First-principles data

zinc blende Sn₀.₅Ge₀.₅, (001)-plane biaxial strain: +3%; GFN1-xTB (tight binding); mean atomic volume: 29 Å3/atom
MgS2O7 (P-1); r2SCAN, of the electrons alone, at long wavelengths; refractive index anisotropy (Δn): 0.036; refractive index: 1.508
KMnAs (P4/nmm); r2SCAN+rVV10; magnetic moment: 0.0 μB per atom
orthorhombic Cs₂GeBrCl₃ (Aem2, No. 39); r2SCAN, of the electrons alone, at long wavelengths; refractive index: 1.929; refractive index anisotropy (Δn): 0.281
NiAuO2 (P63/mmc); r2SCAN+rVV10; mass per unit volume: 10.61 g/cm³; cohesive energy (E_coh): 4.42 eV/atom; DOS at the Fermi level: 0.38 per eV per atom
Ca3Mg2Cu2As4 (P-3m1); Slack's formula on r2SCAN+rVV10's elastic constants; Slack-model lattice thermal conductivity κ_L at room temperature: 11.2 W/(m K)
orthorhombic HgTaS₂ (Pbcm, No. 57), wavelength: 1016, thickness: 10; r²SCAN; smallest eigenvalue of the plasma frequency tensor: 0.94 eV; ω_p,mid/ω_p,max (principal values): 0.52; transparency bandwidth above the lowest plasmon energy: 0.00 eV; reflectance (1016 nm): 45 %; plasmonic quality factor −ε_1/ε_2 at 1016 nm: 0.00; CIE 1976 lightness (L*): 55
hexagonal Mn₄Ni₃Cu₃Si₂ (P6̄m2, No. 187), double counting: fixed, kelvin: 600; PBEsol+DMFT at 600 K with a fixed double counting, paramagnetic; DMFT gap in the paramagnetic phase: 0.0 eV; largest screened local moment along one axis from paramagnetic DMFT: 3.6 μ_B; maximum instantaneous local moment along a single axis (DMFT): 3.72 μ_B
Rh2InAl (P4/mmm); r²SCAN; mean atomic volume: 15 Å3/atom
vacancy-ordered double perovskite Cs₂TiBr₆; r²SCAN; mean atomic volume: 35 Å3/atom
Au2ICl (Cmme); r2SCAN+rVV10; mass per unit volume: 8.18 g/cm³; cohesive energy (E_coh): 2.76 eV/atom
GdCoOsH6 (R3m); r²SCAN; magnetic moment: 0.0 μB per atom
trigonal V₂C (P3̄m1, No. 164), lattice fixed to that of Ta₂C; PBE; electronic DOS in a window of about ±0.2 eV centered on the Fermi energy: 0.936 states/eV per atom; mean magnitude of the group velocity on the Fermi surface: 1.773 10⁵ m/s
monoclinic BaAgMnV₂O₈ (Cm, No. 8); r2SCAN+U; mass per unit volume: 4.65 g/cm³; energy relative to competing phases: 21 meV atom⁻¹
PtAl2 (I4/mcm); r²SCAN; mean atomic volume: 16 Å3/atom; vs experimental value: PtAl2 (Fm-3m): volume = 17.20 Å³/atom (diffraction)
α-NiS (P6₃/mmc, No. 194); r²SCAN; mean atomic volume: 13 Å3/atom; vs experimental value: volume = 13.60 Å³/atom (diffraction)
hexagonal K₃Ba₃VAs₄ (P6₃mc, No. 186); r²SCAN; formation energy per atom: -0.9 eV/atom
monoclinic MnB₂O₄ (Pc, No. 7), double counting: following, kelvin: 600; PBEsol+DMFT at 600 K; proportion of states on the magnetic ions at the poorer edge of the DMFT band gap, defined as 0 if the gap is absent or set by a broad band: 66 %; average long-lived magnetic moment of the Mn atoms from DMFT: 4.9 μ_B
tetragonal LiBiOBr₂ (P4/nmm, No. 129); r²SCAN; average electron effective mass: 0.39 m_0
rhombohedral In₂Po₂Te (R3m, No. 160); HSE06; theoretical band-gap energy: 0.3 eV
HgMg3S4 (P3m1); PBE; softest optical mode frequency at q = 0 (negative if unstable): 34.20 1/cm
tetragonal Mn₂ZnAs₂ (P4₂/nmc, No. 137); r²SCAN; theoretical band-gap energy: 0.6 eV
GaAsO4 (C2221); r2SCAN+rVV10; mean atomic volume: 14 Å3/atom; vs experimental value: GaAsO4 (P3121): volume = 13.61 Å³/atom (173 K, diffraction)
A15 Mo₃Ga (Pm3̄n, No. 223); r²SCAN; mean atomic volume: 15 Å3/atom; vs experimental value: volume = 15.06 Å³/atom (40 K, diffraction)